Calculated properties

diamond cubic Si (space group Fd-3m), external pressure of 8 GPa
functional: DFT (PBE)
cell volume per atom: 18.9 Å³/atom
experiment: Si (Fd-3m) at ambient pressure: volume = 20.02 Å³/atom (298 K, diffraction)

TlBAs2 (space group I-42d)
functional: r2SCAN meta-GGA
cell volume per atom: 20.4 Å³/atom

BaMg2Sb2 (space group P-3m1), external pressure of 1.5 GPa
functional: PET-OMat-S (machine-learned potential)
cell volume per atom: 31.9 Å³/atom
experiment: BaMg2Sb2 (P-3m1) at ambient pressure: volume = 31.92 Å³/atom (diffraction)

Sr2FeTaO6 (space group I4/m)
functional: r²SCAN+U
cell volume per atom: 12.5 Å³/atom
experiment: Sr2FeTaO6 (P21/c): volume = 12.57 Å³/atom (diffraction)

Ta2Mo3 (space group R-3m)
functional: DFT (PBEsol)
cell volume per atom: 16.2 Å³/atom

VFeBi (space group F-43m)
functional: DFT (PBEsol)
cell volume per atom: 16.7 Å³/atom

B1 TiC, +2.4% isotropic strain within the (001) plane
functional: DFT (PBE)
cell volume per atom: 10.6 Å³/atom
experiment: unstrained TiC (Fm-3m): volume = 10.13 Å³/atom (diffraction)

Gd2Cu4GeSi3 (space group P4/mmm)
functional: r²SCAN+rVV10
cell volume per atom: 15.9 Å³/atom

δ′-NbN (space group P63/mmc)
functional: DFT (PBE)
cell volume per atom: 10.7 Å³/atom
experiment: volume = 10.55 Å³/atom (diffraction)

Ca2CdBr6 (space group R-3)
functional: rev-vdW-DF2
cell volume per atom: 31.1 Å³/atom

sphalerite ZnSe, -0.8% isotropic strain within the (001) plane
functional: DFT (PBEsol)
cell volume per atom: 22.2 Å³/atom
experiment: unstrained ZnSe (F-43m): volume = 22.76 Å³/atom (diffraction)

PtGa2 (space group Cmce)
functional: r²SCAN+rVV10
cell volume per atom: 16.7 Å³/atom
experiment: PtGa2 (Fm-3m): volume = 17.21 Å³/atom (diffraction)

ordered Si0.5Ge0.5 (space group R-3m)
functional: DFT (PBEsol)
cell volume per atom: 21.3 Å³/atom

SrHgPb (space group P6_3mc)
functional: r2SCAN meta-GGA
cell volume per atom: 30.5 Å³/atom

Ru3Al2Ge3 (space group P-1)
functional: r2SCAN meta-GGA
cell volume per atom: 14.9 Å³/atom

ordered W0.25Mo0.75 (space group P4/mmm)
functional: r2SCAN meta-GGA
cell volume per atom: 15.7 Å³/atom

K2NiF4-type Rb2ZnF4
functional: r²SCAN+rVV10
cell volume per atom: 16.3 Å³/atom

orthorhombic Al2W3O12
functional: r2SCAN meta-GGA
cell volume per atom: 15.4 Å³/atom

Ni3C (space group P6322)
functional: DFT (PBE)
cell volume per atom: 9.9 Å³/atom

Ga2Se5 (space group P-1)
functional: r²SCAN+D4
cell volume per atom: 26.0 Å³/atom

GaNbO4 (space group P2_12_12)
functional: r2SCAN meta-GGA
cell volume per atom: 10.7 Å³/atom
experiment: GaNbO4 (C2): volume = 12.59 Å³/atom (diffraction)

CsMo3Se3 (space group P6_3/m)
functional: r2SCAN meta-GGA
cell volume per atom: 26.4 Å³/atom

Sr2Ca5Ir3N8 (space group P4mm)
functional: r2SCAN meta-GGA
cell volume per atom: 16.6 Å³/atom

Li2TiTeO6 (space group Pnn2)
functional: HSE06 hybrid DFT
cell volume per atom: 10.4 Å³/atom

CsFeNbO4 (space group I-4)
functional: DFT (PBE)
cell volume per atom: 22.9 Å³/atom

AlBPSb (space group P3m1), ε_[0001] = +1.6%, uniaxial
functional: DFT (PBEsol)
cell volume per atom: 19.5 Å³/atom

PbBi12O20 (space group I23)
functional: r2SCAN meta-GGA
cell volume per atom: 16.5 Å³/atom
experiment: volume = 16.52 Å³/atom (293 K, diffraction)

Li4Si (space group P-3m1)
functional: HSE06 hybrid DFT
cell volume per atom: 18.9 Å³/atom

AuPdZn2 (space group Fm-3m)
functional: DFT (PBE)
cell volume per atom: 15.3 Å³/atom

ordered Sr0.5Ca1.5N3 (space group C2/m)
functional: r2SCAN meta-GGA
cell volume per atom: 15.7 Å³/atom

Cs2RbBiF6 (space group R3)
functional: r2SCAN meta-GGA
cell volume per atom: 24.5 Å³/atom
experiment: Cs2RbBiF6 (Fm-3m): volume = 22.96 Å³/atom (diffraction)

SrLu2O2F4 (space group Aea2)
functional: r²SCAN+rVV10
cell volume per atom: 13.8 Å³/atom